First-principles data

With DFT-r2SCAN, we obtain for La2AgZn3 (Fmmm) an unscreened Drude plasma energy of 3.62 eV, a minimum unscreened plasma energy over polarizations of 3.50 eV, a lowest plasmon frequency of 11.93 eV, a Q_LSP (−ε′/ε″) at 633 nm of 0.76, a solar absorptivity of the opaque material of 33 % and a T_lum (film thickness 10 nm) of 33 %.

With PET-OMAD-S (machine-learned potential), we obtain for Ga substituting for Al in L12 TiAl3 (Pm-3m) (1 in 48) an energy of substitution of -0.05 eV.

With DFT-r2SCAN, we obtain for the 119Sn Mössbauer spectrum of Mg9GaSn2 (P4/mmm, No. 123) a Sn isomer shift relative to CaSnO3 or SnO2 of 2.03 mm/s.

Calculations on silver aluminum sulfide (P4_2/m, No. 84) with DFT-PBEsol yield a reciprocal of the direction-averaged inverse hole effective mass of 0.793 mₑ, an arithmetic mean of the Voigt and Reuss shear moduli of 5.81 GPa, a Young's modulus (Voigt–Reuss–Hill average) of 14.56 GPa, a stiffness matrix element C11 of 15.66 GPa and a stiffness matrix element C12 of 0.38 GPa.

Calculations on TiRhPdAu (Pmmm, No. 47) with DFT-r2SCAN yield a mean imaginary part of the interband dielectric function from 800 to 2500 nm of 30.

With DFT-HSE06, we obtain for O-site C in α-PbO2-type germanium dioxide (Pbcn, No. 60) (remark: further charges may be stable) an ε(1+/0) − E_v of 2.17 eV, an E_c − ε(1+/0) of 1.81 eV, an ε(0/1−) − E_v of 3.23 eV and an E_c − ε(0/1−) of 0.75 eV.

Calculations on the (11-20) surface of Nb4InC2Bi (P-6m2, No. 187) (8.1 Å slab) with DFT-HSE06 yield a theoretical electronic band gap of 0.00 eV.

Calculations on TlNiMo2O8 (P-3m1, No. 164) with r2SCAN+U yield an electric field gradient V_zz at Tl of -21.0 ×10²¹ V/m², an EFG asymmetry parameter η at the Tl site of 0.18, an electric field gradient V_zz at Ni of 0.53 ×10²¹ V/m², an EFG asymmetry parameter η at the Ni site of 0.06, a magnitude of C_Q(Ni) of 2.07 MHz and a highest pure quadrupole resonance frequency of nickel of 1.04 MHz.

Calculations on hcp Ru (P63/mmc) with HSEsol yield a volume per atom of 12.9 Å³/atom. When it is measured, the volume is 13.55 Å³/atom (diffraction).

Calculations on Li2LuO6I (R-3, No. 148) (at 8 GPa) with DFT-r2SCAN (remark: without LO-TO splitting) yield a highest Γ-point phonon frequency of 801 1/cm.

With TPSS, we obtain for HfW2N (P4/nmm, No. 129) (remark: doubtful: it includes the strain energy of another functional's geometry) an E_form of -0.86 eV/atom.

Calculations on CeMgCu2 (P6_3/mmc, No. 194) with DFT-r2SCAN (remark: the magnetic order is undecided) yield a net magnetic moment μ of 0.00 μB/atom.

Calculations on CaHfWO6 (P-31c) with DFT-r2SCAN yield a theoretical direct gap E_g,dir with spin-orbit coupling included of 3.84 eV.

Calculations on LiAg3Cl6 (Cmmm, No. 65) with DFT-r2SCAN yield a lightness in the CIE L*a*b* color space of 44, an a* (CIELAB colour) of 9, a CIE 1976 b* coordinate of 10 and a CIELAB chroma of 14.

Calculations on KLa2OsO6 (P2_1/c, No. 14) with r2SCAN shifted to the HSE06 gap yield an energy at which direct absorption first reaches 1 per micrometre of 2.93 eV, a theoretical onset–gap separation (E_onset − E_gap) of 0.12 eV, an energy at which direct absorption first reaches 10 per micrometre of 3.09 eV, a direct-transition absorption coefficient α(589 nm) of 0.00 per μm and an ideal PCE at 0.5 μm absorber thickness (direct transitions only) of 4.0 %.

With DFT (LDA), we obtain for strontium stannate (Imma, No. 74) (sheared by +4.5% between the [001] and [100] axes) a total energy per atom referenced to zero strain of 3.297 meV/atom and a stress in shear of 1.992 GPa.